{"compound": "HfVF₆", "space_group": "#225", "method": "DFT-PBE", "V/N [Å^3/atom]": 17, "experiment": "volume = 16.25 Å³/atom (diffraction)"}
{"compound": "Zr₂TaC₂N", "space_group": "#164", "method": "DFT-PBE", "V/N [Å^3/atom]": 12}
{"compound": "LuAcS₃", "space_group": "#62", "method": "DFT (r2SCAN)", "V/N [Å^3/atom]": 24}
{"compound": "rhombohedral perovskite LaAlO₃", "method": "PET-OMat-S (machine-learned potential)", "V/N [Å^3/atom]": 11, "experiment": "volume = 10.85 Å³/atom (diffraction)"}
{"compound": "PdAuCu₆", "space_group": "#225", "method": "DFT-PBEsol", "V/N [Å^3/atom]": 13}
{"compound": "NbGa3", "space_group": "I4/mmm", "method": "WC", "V/N [Å^3/atom]": 15, "experiment": "volume = 15.69 Å³/atom (diffraction)"}
{"compound": "Rb₂BiCl₃F₂", "space_group": "#6", "method": "r²SCAN+rVV10", "V/N [Å^3/atom]": 25}
{"compound": "Cs₄Rb₃Ni₂F₁₁", "space_group": "#139", "method": "r²SCAN+U", "V/N [Å^3/atom]": 20}
{"compound": "BaSiO₃", "space_group": "#62", "method": "r²SCAN+rVV10", "V/N [Å^3/atom]": 14}
{"compound": "cubic BAs", "space_group": "#216", "system": "+0.8% [001] uniaxial strain", "method": "DFT (LDA)", "V/N [Å^3/atom]": 13, "experiment": "unstrained BAs (F-43m): volume = 13.63 Å³/atom (diffraction)"}
{"compound": "wurtzite HgS", "method": "Stillinger-Weber (force field)", "V/N [Å^3/atom]": 25, "experiment": "HgS (F-43m): volume = 25.05 Å³/atom (diffraction)"}
{"compound": "orthorhombic LiMgN", "method": "DFT (r2SCAN)", "V/N [Å^3/atom]": 10}
{"compound": "HfPtAl", "space_group": "P-62m", "method": "DFT (r2SCAN)", "V/N [Å^3/atom]": 17}
{"compound": "MoP", "space_group": "#187", "system": "-1.5% [112̄0] uniaxial strain", "method": "DFT-PBEsol", "V/N [Å^3/atom]": 14, "experiment": "unstrained MoP (P-6m2): volume = 14.35 Å³/atom (diffraction)"}
{"compound": "rock-salt NbC", "space_group": "Fm-3m", "method": "DFT-PBEsol", "V/N [Å^3/atom]": 11, "experiment": "volume = 11.16 Å³/atom (diffraction)"}
{"compound": "TiRhCoAl", "space_group": "#99", "method": "DFT-PBE", "V/N [Å^3/atom]": 13}